Calculated properties

We ran HSE06 on BaSnS₃ (Cmcm, orthorhombic) and found that its computed smallest direct band-gap energy Eg,dir is 0.85 eV, its computed energy gap including spin-orbit interaction is 0.84 eV and its computed direct band gap with SOC is 0.84 eV.
When C₁₈H₁₂BeN₂O₂S₂ (Aea2, orthorhombic) is calculated with HSE06, the computed smallest direct band-gap energy Eg,dir is 3.19 eV and the computed energy gap including spin-orbit interaction is 3.11 eV.
We ran HSE06 on Ca₂SCl₂ (P3̄m1, trigonal) and found that its computed smallest direct band-gap energy Eg,dir is 5.40 eV.
When Cs₂Ca₂InCl₇ (I4/mmm, tetragonal) is calculated with HSE06, the computed smallest direct band-gap energy Eg,dir is 5.37 eV and the computed energy gap including spin-orbit interaction is 5.25 eV.
When Ca₃Dy₂Ge₃O₁₂ garnet is calculated with HSE06 (remark: 4f levels left out), the computed smallest direct band-gap energy Eg,dir is 5.16 eV.
When ScSbTe₃ (P3m1, trigonal) is calculated with HSE06+D3, the computed smallest direct band-gap energy Eg,dir is 0.88 eV, the mass per unit volume is 6.20 g/cm3 and the signed distance to the hull of all other phases (positive above) is 28 meV atom⁻¹.
We ran HSE06 on Ga₃Sn(BO₃)₄ (R32, rhombohedral) and found that its computed smallest direct band-gap energy Eg,dir is 1.34 eV and its computed energy gap including spin-orbit interaction is 0.87 eV.
We ran HSE06 on Sr₈N₄S (F4̄3m, cubic) and found that its computed smallest direct band-gap energy Eg,dir is 1.06 eV and its computed energy gap including spin-orbit interaction is 1.06 eV.
When CsTeSe3 (P21/c) is calculated with HSE06, the computed smallest direct band-gap energy Eg,dir is 1.62 eV.
When ZrNb2O7 (Cm) is calculated with r2SCAN, the computed smallest direct band-gap energy Eg,dir is 3.11 eV.
When C₂₀H₂₈Cd₃N₂O₂₀ (P1̄, triclinic) is calculated with HSE06, the computed smallest direct band-gap energy Eg,dir is 4.14 eV and the computed energy gap including spin-orbit interaction is 4.09 eV.
When Rb₂CuHCl₆ (I4/mmm, tetragonal) is calculated with HSE06, the computed smallest direct band-gap energy Eg,dir is 1.81 eV and the computed energy gap including spin-orbit interaction is 1.78 eV.
When Ba₈Se₅S₂ (I4/mmm, tetragonal) is calculated with r2SCANh, the computed smallest direct band-gap energy Eg,dir is 0.64 eV, the mass per unit volume is 4.53 g/cm3 and the signed distance to the hull of all other phases (positive above) is 34 meV atom⁻¹.
We ran HSE06 on KMnSbI6 (P312) and found that its computed smallest direct band-gap energy Eg,dir is 3.04 eV and its computed energy gap including spin-orbit interaction is 2.65 eV.
When a chemically disordered alloy of Cr₀.₁₁₉Mo₀.₈₈₁Si₂ (P6₂22, hexagonal) is calculated with HSE06, the computed smallest direct band-gap energy Eg,dir is 1.18 eV and the computed band-gap bowing is -0.38 eV.
When YAsOSe₂ (P4/nmm, tetragonal) is calculated with HSE06, the computed smallest direct band-gap energy Eg,dir is 0.27 eV, the computed energy gap including spin-orbit interaction is 0.23 eV and the computed direct band gap with SOC is 0.23 eV.
We ran HSE06 on SrSiN₂ (Cmce, orthorhombic) and found that its computed smallest direct band-gap energy Eg,dir is 3.94 eV and its computed energy gap including spin-orbit interaction is 3.81 eV. In the lab, SrSiN2 (P21/c) shows an optical gap of 4.2 eV (roughly, at an unstated temperature) and a band gap of 4.2 eV (powder, diffuse reflectance).
When Cd₆Zn(SH)S₆Cl (Cm, monoclinic) is calculated with HSE06, the computed smallest direct band-gap energy Eg,dir is 2.47 eV and the computed energy gap including spin-orbit interaction is 2.46 eV.
When YAgCl₄ (P2/m, monoclinic) is calculated with r2SCAN+rVV10, the computed smallest direct band-gap energy Eg,dir is 2.97 eV.
When AsSeI (P2₁/c, monoclinic) (on the r2SCAN+rVV10 structure) is calculated with HISS, the computed smallest direct band-gap energy Eg,dir is 2.39 eV.
When ferruccite (NaBF₄) (Cmcm, orthorhombic) is calculated with r2SCAN+rVV10, the computed smallest direct band-gap energy Eg,dir is 9.44 eV.
When Li7Sr8Mg3Ga8Al14N31 (P1) is calculated with HSE06, the computed smallest direct band-gap energy Eg,dir is 3.26 eV and the computed energy gap including spin-orbit interaction is 3.20 eV.
When C13H18O3 (P21) is calculated with r2SCAN+rVV10, the computed smallest direct band-gap energy Eg,dir is 4.67 eV.
When Ag₇PbP₃S₁₂ (P2₁/c, monoclinic) is calculated with HSEsol (remark: it relaxed far from the starting structure), the computed smallest direct band-gap energy Eg,dir is 2.75 eV.
When Ba₂LaUS₆ (P2₁/c, monoclinic) is calculated with HSE06, the computed smallest direct band-gap energy Eg,dir is 2.75 eV.
We ran r2SCAN on Na₅SrTaP₄ (Cc, monoclinic) and found that its computed smallest direct band-gap energy Eg,dir is 1.82 eV and its computed energy gap including spin-orbit interaction is 1.64 eV.
We ran HSE06 on In3GaSeS5 (P3m1) and found that its computed smallest direct band-gap energy Eg,dir is 1.45 eV and its computed energy gap including spin-orbit interaction is 1.18 eV.
We ran HSE06 on ZrSe₃ (P2₁/m, monoclinic) and found that its computed smallest direct band-gap energy Eg,dir is 1.10 eV.
We ran HSE06 on CuTi₆Nb₃O₂₀ (C2, monoclinic) and found that its computed smallest direct band-gap energy Eg,dir is 1.24 eV, its computed energy gap including spin-orbit interaction is 1.20 eV, its mass per unit volume is 4.42 g/cm3 and its signed distance to the hull of all other phases (positive above) is 36 meV atom⁻¹.
When Tl₂PaSb₂Se₆ (C2/m, monoclinic) is calculated with HSE06, the computed smallest direct band-gap energy Eg,dir is 1.86 eV.
When SmOCl (P4/nmm, tetragonal) is calculated with GW (G0W0 from r2SCAN) (remark: 4f levels left out), the computed smallest direct band-gap energy Eg,dir is 7.02 eV, the quasiparticle weight at the valence band maximum is 0.78 and the renormalisation factor Z at the conduction-band minimum is 0.85.
We ran G0W0 from HSE06 on spinel ZnCr₂O₄ (on the r2SCAN+U structure) and found that its computed smallest direct band-gap energy Eg,dir is 5.24 eV.